Calculated properties

Q: What does r2SCAN give for MoPt3Co2 (P-6m2)?
A: The formation energy is -0.07 eV per atom.

Task: estimate the OFR2 result for MnCoPt2Pd2Ni10 (I4/mmm) (remark: doubtful: it includes the strain energy of another functional's geometry).
Answer: formation energy -0.02 eV per atom

Task: estimate the HSE06 result for La3CSb (Pm-3m) (remark: doubtful: it includes the strain energy of another functional's geometry).
Answer: formation energy -0.67 eV per atom

Q: What does PBEsol give for Y2Sc2As3S (Cmmm)?
A: The formation energy is -1.62 eV per atom.

Task: estimate the rev-vdW-DF2 result for TaRe3Se6Te2 (P-6m2).
Answer: formation energy -0.12 eV per atom

Q: What does PBEsol give for Mg3PdGa3Sn2 (P-62m)?
A: The formation energy is -0.28 eV per atom.

Q: What does r2SCAN give for pyrochlore thulium stannate?
A: The formation energy is -2.88 eV per atom.

Q: What does LDA give for YV2Ge2 (I4/mmm)?
A: The formation energy is -0.60 eV per atom.

Task: estimate the revTPSS result for L12 ScPt3.
Answer: formation energy -1.04 eV per atom
In the lab, it shows a formation enthalpy of -380 kJ/mol.

Q: What does r2SCAN give for Cs2CaI2Cl2 (I4/mmm)?
A: The formation energy is -2.17 eV per atom.

Task: estimate the PET-OMat-S (machine-learned potential) result for Ag3TlTiS4 (P-43m).
Answer: formation energy -0.59 eV per atom

Q: What does r2SCAN+rVV10 give for Pu2H2IBr3 (P3m1)?
A: The formation energy is -1.46 eV per atom.

Q: What does r2SCAN give for Sc10Ga3Ge3 (P-62m)?
A: The formation energy is -0.76 eV per atom.

Task: estimate the optPBE-vdW result for GaBP2 (P-4m2).
Answer: formation energy -0.21 eV per atom

Q: What does AM05 give for Sr2AsCl (R-3m)?
A: The formation energy is -1.83 eV per atom.

Task: estimate the r2SCAN result for BeZnGe2As4 (I-42m).
Answer: formation energy -0.22 eV per atom

Q: What does r2SCAN give for Ti2ZrRuN4 (P-6m2)?
A: The formation energy is -0.99 eV per atom.

Q: What does vdW-DF2 give for Ti2CS (P63/mmc)?
A: The formation energy is -1.19 eV per atom.

Q: What does r2SCAN+rVV10 give for cubic cesium potassium antimonide?
A: The formation energy is -0.59 eV per atom.

Task: estimate the r2SCAN result for CaCu3Ge (Cmcm).
Answer: formation energy -0.20 eV per atom

Task: estimate the vdW-DF-cx result for IrAg2CuAl4 (P3m1) (remark: doubtful: it includes the strain energy of another functional's geometry).
Answer: formation energy -0.28 eV per atom

Task: estimate the r2SCAN result for Y2ScCu4Ge2Si2 (Immm).
Answer: formation energy -0.66 eV per atom

Q: What does HSE06 give for Cu2CdGeSe2Te2 (Fmm2) (remark: doubtful: it includes the strain energy of another functional's geometry)?
A: The formation energy is -0.37 eV per atom.

Q: What does MS0 give for Mg2YAu2 (I4/mmm)?
A: The formation energy is -0.76 eV per atom.

Q: What does LDA give for VMo2O8 (P-3m1) (remark: doubtful: it includes the strain energy of another functional's geometry)?
A: The formation energy is -2.32 eV per atom.

Q: What does SOGGA give for FeCoS2 (P-4m2) (remark: doubtful: it includes the strain energy of another functional's geometry)?
A: The formation energy is -0.58 eV per atom.

Task: estimate the r2SCAN result for CaCu5-type ThNi5.
Answer: formation energy -0.36 eV per atom
When it is measured, the formation enthalpy is -209 kJ/mol, or -0.361 eV per atom (by direct synthesis calorimetry).

Task: estimate the LDA result for ZrSn2S5Se (Cm).
Answer: formation energy -0.88 eV per atom

Q: What does r2SCAN give for Al8PAs3Sb4 (R3m)?
A: The formation energy is -0.41 eV per atom.

Q: What does r2SCAN+U give for LiTiO2 (P-1)?
A: The formation energy is -2.84 eV per atom.

Task: estimate the r2SCAN result for Al3B2P4Sb (R3m).
Answer: formation energy -0.15 eV per atom

Q: What does PBEsol give for MgCoCu2B (P4/mmm)?
A: The formation energy is 0.00 eV per atom.